HfMoC (P3m1) was studied in PBE, where its lattice constant a equals 3.134 Å, its unit-cell edge length c equals 5.005 Å, its calculated density equals 11.17 g/cm3, its mean nearest-neighbour distance equals 2.187 Å and its minimum interatomic distance equals 2.152 Å.

Within PBEsol, tetragonal ordered AlP0.5Sb0.5 (P-4m2) (at 2 GPa) is found to have a lattice constant a of 4.069 Å, a unit-cell edge length c of 5.768 Å, a calculated density of 3.593 g/cm3, a mean nearest-neighbour distance of 2.449 Å, a minimum distance from Al to its nearest neighbors of 2.400 Å and a longest Al bond length in the first coordination shell of 2.595 Å.

zinc-blende AlAs (F-43m) was studied in PBEsol, where its lattice constant a equals 5.682 Å, its calculated density equals 3.691 g/cm3, its mean nearest-neighbour distance equals 2.460 Å and its mean Al–neighbor distance (4 nearest neighbors) equals 2.460 Å. In experiments on it, a = 5.661 Å (zincblende, 298 K) and the density is 3.76 g/cm³ (zincblende).

Within PBEsol, AlH3 (R-3c) (at 1.5 GPa) is found to have a lattice constant a of 4.276 Å, a unit-cell edge length c of 11.70 Å, a calculated density of 1.614 g/cm3, a mean nearest-neighbour distance of 1.718 Å, a minimum distance from Al to its nearest neighbors of 1.718 Å and a longest Al bond length in the first coordination shell of 1.718 Å. In the lab, AlH3 (R-3c) at ambient pressure shows a = 4.449, c = 11.804 Å (powder) and a density of 1.48 g/cm³.

hcp Re (at 8 GPa) was studied in PBEsol, where its lattice constant a equals 2.733 Å, its unit-cell edge length c equals 4.416 Å, its calculated density equals 21.65 g/cm3, its mean nearest-neighbour distance equals 2.714 Å, its minimum distance from Re to its nearest neighbors equals 2.714 Å and its longest Re bond length in the first coordination shell equals 2.733 Å. When Re (hcp, P63/mmc) at ambient pressure is measured, a = 2.761 Å (300 K) and the density is 21 g/cm³ (293 K).

Within PBEsol, SnGeSSe (R3m) (+1.5% biaxial strain in the (0001) plane) is found to have a lattice constant a of 4.039 Å, a unit-cell edge length c of 19.58 Å, a calculated density of 5.446 g/cm3, a mean nearest-neighbour distance of 2.749 Å, a minimum distance from Sn to its nearest neighbors of 2.771 Å and a longest Sn bond length in the first coordination shell of 3.063 Å.

Within PBEsol, trigonal ordered Mg0.5Zn0.5O (P3m1) is found to have a lattice constant a of 3.265 Å, a unit-cell edge length c of 5.124 Å, a calculated density of 4.271 g/cm3, a mean nearest-neighbour distance of 1.972 Å, a minimum distance from Zn to its nearest neighbors of 1.979 Å and a longest Zn bond length in the first coordination shell of 1.980 Å.

Within PBEsol, antiperovskite Sr3NSb (Pm-3m) ((111)-plane biaxial strain: +1.6%) is found to have a lattice constant a of 5.173 Å, a calculated density of 4.785 g/cm3, a mean nearest-neighbour distance of 2.795 Å, a minimum distance from N to its nearest neighbors of 2.586 Å, a longest N bond length in the first coordination shell of 2.586 Å and a strain perpendicular to the (111) plane of -0.736 %. When unstrained Sr3NSb (cubic antiperovskite, Pm-3m) is measured, a = 5.173 Å.

Within PBEsol, Ga2AlAs3 (P3m1) is found to have a lattice constant a of 4.009 Å, a unit-cell edge length c of 9.813 Å, a calculated density of 4.756 g/cm3 and a mean nearest-neighbour distance of 2.452 Å.

zinc blende BP (F-43m) (at 5 GPa) was studied in PBEsol, where its lattice constant a equals 4.479 Å, its calculated density equals 3.089 g/cm3, its mean nearest-neighbour distance equals 1.939 Å, its minimum distance from B to its nearest neighbors equals 1.939 Å, its longest B bond length in the first coordination shell equals 1.939 Å and its change in cell volume equals -2.765 %. In experiments on BP (cubic, F-43m) at ambient pressure, the density is 2.9 g/cm³ (298 K). In experiments on BP (zinc blende, F-43m) at ambient pressure, a = 4.537 Å.

Within PBEsol, chalcopyrite-type LiPN2 (at 10 GPa) is found to have a lattice constant a of 4.428 Å, a unit-cell edge length c of 7.125 Å, a calculated density of 3.135 g/cm3, a mean nearest-neighbour distance of 1.723 Å, a minimum distance from P to its nearest neighbors of 1.628 Å and a longest P bond length in the first coordination shell of 1.628 Å. Experimentally, LiPN2 (tetragonal, I-42d) at ambient pressure has a = 4.566, c = 7.145 Å.

orthorhombic Hf2ZrTiO8 (Cmm2) (uniaxial strain ε = -1% along [100]) was studied in PBE, where its lattice constant a equals 6.731 Å, its lattice parameter b equals 6.816 Å, its unit-cell edge length c equals 6.377 Å, its calculated density equals 7.083 g/cm3, its mean nearest-neighbour distance equals 2.027 Å and its minimum distance from Hf to its nearest neighbors equals 2.056 Å.

Within PBEsol, rhombohedral Ga5AlN5P (R3) is found to have a lattice constant a of 5.682 Å and a unit-cell edge length c of 16.02 Å.

tetragonal TiTaW2 (P4/mmm) was studied in PBEsol, where its lattice constant a equals 4.493 Å, its unit-cell edge length c equals 3.175 Å, its calculated density equals 15.45 g/cm3 and its mean nearest-neighbour distance equals 2.751 Å.

hexagonal LuAuGe (P63mc) was studied in PBEsol, where its lattice constant a equals 4.382 Å, its unit-cell edge length c equals 7.020 Å, its calculated density equals 12.65 g/cm3, its mean nearest-neighbour distance equals 2.707 Å, its minimum distance from Lu to its nearest neighbors equals 2.900 Å and its longest Lu bond length in the first coordination shell equals 3.510 Å. When LuAuGe (P63mc) is measured, a = 4.377, c = 7.117 Å (single crystal, 295 K, single-crystal X-ray diffraction).

Within PBEsol, Al (at 6 GPa) is found to have a lattice constant a of 3.931 Å, a calculated density of 2.950 g/cm3, a mean nearest-neighbour distance of 2.780 Å, a minimum distance from Al to its nearest neighbors of 2.780 Å, a longest Al bond length in the first coordination shell of 2.780 Å and a change in cell volume of -6.099 %. Measurements on Al (cubic, Fm-3m) at ambient pressure find a density of 2.7 g/cm³ (293 K). Measurements on Al (fcc, Fm-3m) at ambient pressure find a = 4.049 Å.